[r²SCAN+U] orthorhombic CaCoSi4O10 (Ccce, #68): vib. entropy (50 K) = 21 J/(mol K), vib. entropy (100 K) = 70 J/(mol K), vib. entropy (200 K) = 173 J/(mol K), vib. entropy (298 K) = 266 J/(mol K), vib. entropy (600 K) = 478 J/(mol K), vib. entropy (1000 K) = 662 J/(mol K)
[r2SCAN] YRu2Ge2 (I4/mmm): vib. entropy (50 K) = 14.0 J/(mol K), vib. entropy (100 K) = 51.0 J/(mol K), vib. entropy (200 K) = 115.0 J/(mol K), vib. entropy (298 K) = 159.5 J/(mol K), vib. entropy (600 K) = 243.5 J/(mol K), vib. entropy (1000 K) = 306.5 J/(mol K)
[r²SCAN+U] rhombohedral Bi2MnTiO6 (R3, #146): vib. entropy (50 K) = 27 J/(mol K), vib. entropy (100 K) = 75 J/(mol K), vib. entropy (200 K) = 168 J/(mol K), vib. entropy (298 K) = 243 J/(mol K), vib. entropy (600 K) = 400 J/(mol K), vib. entropy (1000 K) = 523 J/(mol K)
[r2SCAN] Zn3V2O8 (Cmce): vib. entropy (50 K) = 14 J/(mol K), vib. entropy (100 K) = 61 J/(mol K), vib. entropy (200 K) = 166 J/(mol K), vib. entropy (298 K) = 255 J/(mol K), vib. entropy (600 K) = 447 J/(mol K), vib. entropy (1000 K) = 604 J/(mol K)
[r2SCAN] monoclinic AgInW2O8 (C2/c, #15): vib. entropy (50 K) = 24 J/(mol K), vib. entropy (100 K) = 76 J/(mol K), vib. entropy (200 K) = 176 J/(mol K), vib. entropy (298 K) = 258 J/(mol K), vib. entropy (600 K) = 436 J/(mol K), vib. entropy (1000 K) = 580 J/(mol K)
[r2SCAN] orthorhombic TlBF4 (Pnma, #62): vib. entropy (50 K) = 46.8 J/(mol K), vib. entropy (100 K) = 91.2 J/(mol K), vib. entropy (200 K) = 148.2 J/(mol K), vib. entropy (298 K) = 189.0 J/(mol K), vib. entropy (600 K) = 274.2 J/(mol K), vib. entropy (1000 K) = 345.6 J/(mol K)
[r²SCAN+U] rhombohedral NiSnO3 (R-3, #148): vib. entropy (50 K) = 4.0 J/(mol K), vib. entropy (100 K) = 18.5 J/(mol K), vib. entropy (200 K) = 56.0 J/(mol K), vib. entropy (298 K) = 90.0 J/(mol K), vib. entropy (600 K) = 165.0 J/(mol K), vib. entropy (1000 K) = 225.5 J/(mol K)
[r2SCAN] hexagonal FeGe (P6/mmm, #191): vib. entropy (50 K) = 4.2 J/(mol K), vib. entropy (100 K) = 17.4 J/(mol K), vib. entropy (200 K) = 42.4 J/(mol K), vib. entropy (298 K) = 60.2 J/(mol K), vib. entropy (600 K) = 93.6 J/(mol K), vib. entropy (1000 K) = 118.8 J/(mol K) [observed: FeGe (cubic B20, P213): standard entropy = 65.7 J/(mol K) (single crystal, 298 K, integration of measured specific heat)]
[r²SCAN+rVV10] monoclinic AsOF (Cc, #9): vib. entropy (50 K) = 13.5 J/(mol K), vib. entropy (100 K) = 30.9 J/(mol K), vib. entropy (200 K) = 59.1 J/(mol K), vib. entropy (298 K) = 80.7 J/(mol K), vib. entropy (600 K) = 126.3 J/(mol K), vib. entropy (1000 K) = 162.9 J/(mol K)
[r²SCAN+rVV10] CrO2F2 (P21/c): vib. entropy (50 K) = 11.0 J/(mol K), vib. entropy (100 K) = 33.5 J/(mol K), vib. entropy (200 K) = 74.5 J/(mol K), vib. entropy (298 K) = 108.0 J/(mol K), vib. entropy (600 K) = 180.0 J/(mol K), vib. entropy (1000 K) = 239.0 J/(mol K)
[r2SCAN] rhombohedral MgSi(BO3)2 (R-3, #148): vib. entropy (50 K) = 1 J/(mol K), vib. entropy (100 K) = 10 J/(mol K), vib. entropy (200 K) = 50 J/(mol K), vib. entropy (298 K) = 96 J/(mol K), vib. entropy (600 K) = 217 J/(mol K), vib. entropy (1000 K) = 329 J/(mol K)
[r2SCAN] tetragonal Y2WO6 (P4_2/mnm, #136): vib. entropy (50 K) = 13.5 J/(mol K), vib. entropy (100 K) = 47.7 J/(mol K), vib. entropy (200 K) = 121.5 J/(mol K), vib. entropy (298 K) = 184.5 J/(mol K), vib. entropy (600 K) = 320.4 J/(mol K), vib. entropy (1000 K) = 430.2 J/(mol K) [observed: Y2WO6 (P2/c): standard entropy = 155 J/(mol K)]